First-principles data

r2SCAN predicts that V8Mn2Fe in C2/m has a ⟨q<sub>Bader</sub>⟩(V) of 0.38 e, a ⟨q<sub>Bader</sub>⟩(Mn) of -0.90 e and a ⟨q<sub>Bader</sub>⟩(Fe) of -1.21 e. r2SCAN+rVV10 predicts that ZnTe in F-43m has a V/N of 28.1 Å³/atom. Experiment gives it a volume of 28.22 Å³/atom (diffraction). WC gives NaIn<sub>2</sub>GaI<sub>4</sub> in P2/m (-1.5% uniaxial strain along [001]) a calculated E<sub>g</sub> (direct) of 1.323 eV. r2SCAN+rVV10 gives AgOsCl5 in C2/c an energy above hull (E<sub>hull</sub>) of 68 meV per atom, a cohesive energy E<sub>c</sub> of 3.23 eV per atom, a crystal density of 4.83 g/cc and a ΔH<sub>f</sub> (incl. SOC) of -0.621 eV per atom. HSE06 predicts that FeSO<sub>4</sub>·5H<sub>2</sub>O in P-1 has a calculated band gap of 4.30 eV. r2SCAN gives Na<sub>3</sub>VO<sub>4</sub>·3H<sub>2</sub>O in R3 a K/μ of 1.79, a longitudinal wave speed c<sub>L</sub> of 5.73 km/s, a shear sound velocity of 3.24 km/s, an average sound velocity of 3.60 km/s, a Debye temperature (Θ<sub>D</sub>) of 510 K and a theoretical minimum κ<sub>L</sub> of 1.5 W/m·K. DD-RSH-CAM gives CsAu2Cl2I in P21/m a calculated band gap of 3.12 eV. PBE0 gives Al on Zn's site next to a vacancy of In in InGaZnO4 in P2/m (an ordered alloy) (remark: Al_Zn–v_In(+1) can rearrange into a lower defect; the host may rearrange around Al_Zn–v_In(+1); Al_Zn–v_In can rearrange into a lower defect; the host may rearrange around v_In(0)) an E<sub>bind</sub> for Al<sub>Zn</sub><sup>+</sup> + Vac<sub>In</sub><sup>0</sup> ⇌ (Al<sub>Zn</sub>–Vac<sub>In</sub>)<sup>+</sup> (positive means attraction) of 0.22 eV. r2SCAN predicts that the NbOs(111) surface in Pm-3m has a γ<sub>surf</sub> of 2.25 J/m². r2SCAN with spin–orbit coupling gives conduction electrons in SbAsSe<sub>3</sub> in P2<sub>1</sub>/m (remark: The undoped crystal's own electrons and holes change the coefficient by 10 μV/K or more up to 10¹⁹ per cm³ at 600 K and up to 10²⁰ at 900 K, and the second set's often at heavier doping and lower temperature too. Those values hang on the gap, and on giving electrons and holes the same relaxation time. r2SCAN usually makes a gap too narrow. HSE06 gives these bands a gap of 0.54 eV) a max. power factor/τ (Seebeck magnitude ≥ 100 μV/K, T = 300 K) of 9.6 ×10¹⁰ W/(m K² s). r2SCAN+rVV10 predicts that C<sub>15</sub>H<sub>12</sub>ClN<sub>3</sub>O in P-1 has a bulk elastic modulus of 14 GPa. r2SCAN+rVV10 gives Ta(110) on Ti-ended Ti2AlN(0001) (211 MAX structure) a work of separation W<sub>sep</sub> of 5.11 J/m², a work of adhesion W<sub>ad</sub> (at most 2γ_metal) of 5.11 J/m², an equilibrium wetting angle θ<sub>eq</sub> of 38 ° and an interfacial distance of 2.44 angstrom. r2SCAN gives Sr<sub>7</sub>Ru<sub>4</sub>O<sub>19</sub> in C2/m a magnetic moment of 0.00 μ_B/atom. HSE06 with spin–orbit coupling predicts that PtS<sub>2</sub> in R-3m has a S (undoped, 900 K) of -447 uV/K. r2SCAN gives MgZn<sub>2</sub>S<sub>3</sub> in Cmc2<sub>1</sub> (at 600 K) a lattice heat conductivity of 6.9 W/m·K, a lattice thermal conductivity κ<sub>l</sub> in the absence of isotopic disorder of 7.0 W/m·K, a κ<sub>L</sub> at 100 nm grain size of 3.5 W/m·K, a thermal diffusivity due to phonons of 3.5 mm²/s, a C<sub>V</sub> of 1.95 MJ/(m³ K) and a heat-capacity-weighted anharmonic linewidth-to-frequency ratio in percent of 3.1. r2SCAN predicts that BaCa<sub>2</sub>Ag in P4/mmm has a cohesive energy E<sub>c</sub> of 2.38 eV per atom and a crystal density of 3.57 g/cc.